Calculated properties

Compound  Space group  Case  Functional  Remark  Result  lab value
rhombohedral Zr₃N₂  #166  -  rev-vdW-DF2  -  N(E) within ~0.2 eV of E_F 0.518 states/eV per atom  -
rhombohedral Cs₂TiW₃O₁₂  #166  -  HSE06 hybrid DFT  -  calculated smallest direct gap 3.96 eV; bandgap calculated with spin–orbit coupling (SOC) 3.68 eV; calculated direct band gap with SOC 3.77 eV  CsTi0.5W1.5O6 (alloy, Fd-3m): band gap 3.5 eV (diffuse reflectance)
orthorhombic YSc₂InN₄  #65  (001) in-plane biaxial strain of +1%, no out-of-plane cell relaxation  r2SCAN meta-GGA  -  calculated minimum direct energy gap 1.198 eV  -
tetragonal ScGeTe  #129  -  r2SCAN meta-GGA  -  volume-specific absorption cross-section σ_abs/V of a small sphere in H₂O (400–700 nm) 16 μm²/μm³; volume-specific absorption cross-section σ_abs/V of a small sphere in H₂O (700–1350 nm) 7.7 μm²/μm³  -
orthorhombic Co₆Ge₂Si  #38  -  r2SCAN meta-GGA  -  n(Si 3p) per atom summed over filled states 3.1; occupied Si 3p band centre relative to E_F -5.01 eV  -
cubic Bi₄Mn₆O₁₉  #197  -  r2SCAN+U  has imaginary modes; without LO-TO splitting  highest optical phonon frequency at Γ 688 cm⁻¹  -
monoclinic Sr₂V₂O₇ (strontium pyrovanadate)  #12  point defect Va_V  HSE06 hybrid DFT  -  charge-state transition level (0/-) referenced to the VBM 2.82 eV; charge-state transition level (0/-) under the CBM 2.08 eV; charge-state transition level (-/2-) referenced to the VBM 3.01 eV; charge-state transition level (-/2-) under the CBM 1.89 eV; charge-state transition level (2-/3-) referenced to the VBM 4.23 eV; charge-state transition level (2-/3-) under the CBM 0.67 eV  -
monoclinic Li₄Ni₃SnO₈  #12  -  r2SCAN+U  -  total spin moment (SOC included) 4.00 μB per formula unit  -